Computed values

Mn₄FePt (Cmmm); r²SCAN; calculated E_gap: 0.0 eV
Cs₂Si₂Se₅ (C2/c); r²SCAN+rVV10; calculated E_gap: 2.4 eV
Sn₃ZnO₄ (P1̄); r²SCAN+D3(BJ)-ATM; calculated E_gap: 1.2 eV
Li₄SnO₄ (P4̄3m); r²SCANh; calculated E_gap: 4.4 eV
Ga2CS (R3m); LDA; calculated E_gap: 0.8 eV
Ba3SiTeS4 (Pnma); HSE06 with spin-orbit coupling; calculated E_gap: 3.2 eV
Al₂CGe (P6₃/mmc); AM05; calculated E_gap: 0.0 eV
Ba₂MnTcO₆ (R3m); r²SCAN+U; calculated E_gap: 1.0 eV
VCo3Si6 (P-4c2); r²SCAN; calculated E_gap: 0.1 eV
Li₂GeN₂ (I4/mmm); HSE06; calculated E_gap: 2.2 eV
Li₂HgO₂ (I4/mmm); HSE06; calculated E_gap: 4.1 eV
calcium superoxide (P4₂/n); r²SCAN; calculated E_gap: 0.9 eV
caesium hexafluorohafnate (Fm3̄m); r²SCAN; calculated E_gap: 8.3 eV
cadmium dichloride (R3̄m); HSE06@PBE; calculated E_gap: 4.8 eV; vs experiment: band gap = 6.4 eV (single crystal, near-normal-incidence reflectance)
Cs₁₂Cu₁₁O₁₂ (C2); r²SCAN; calculated E_gap: 0.7 eV
HfGa₃ (I4/mmm); PBE; calculated E_gap: 0.0 eV
AgPS (Pnma); r²SCANh; calculated E_gap: 0.9 eV
SiSeS (Cmmm); HSE06; calculated E_gap: 3.6 eV
KAg₃S₂ (P3̄m1); r²SCAN+rVV10; calculated E_gap: 1.9 eV
RbAgTa2O6 (Fm-3m); r²SCAN; calculated E_gap: 2.5 eV
Rb₂CuMoCl₆ (P6̄m2); r²SCAN+rVV10; calculated E_gap: 1.0 eV
sodium metatantalate (Amm2); HSE06; calculated E_gap: 3.7 eV; vs experiment: NaTaO3 (perovskite): band gap = 4.0 eV (undoped photocatalyst)
SrB2 (P6/mmm); RPBE; calculated E_gap: 0.0 eV
MgGeO₂ (R3̄m); PBE; calculated E_gap: 0.9 eV
Na3LuSb2 (I-42d); HSE06 with spin-orbit coupling; calculated E_gap: 1.9 eV
Ba8Hf3Nb4O24 (P-3m1); HSE06; calculated E_gap: 4.7 eV
half-Heusler NiZnSb; PBE; calculated E_gap: 0.0 eV
rock-salt NaBr (Fm-3m), +2% biaxial strain in the (111) plane; WC; calculated E_gap: 3.9 eV; vs experiment: unstrained NaBr (Fm-3m): band gap = 7.7 eV (single crystal)
wurtzite zinc monoxide; GW (G0W0@PBE); calculated E_gap: 2.0 eV; vs experiment: band gap = 3.2 eV (wurtzite)
B2 LaCd, 1 GPa; PBEsol; calculated E_gap: 0.0 eV
Mg2STe (P3m1), +2% biaxial strain in the (0001) plane, other dimensions held; RPBE; calculated E_gap: 1.7 eV
Li5NCl2 (R-3m); G0W0 with spin-orbit coupling; calculated E_gap: 4.0 eV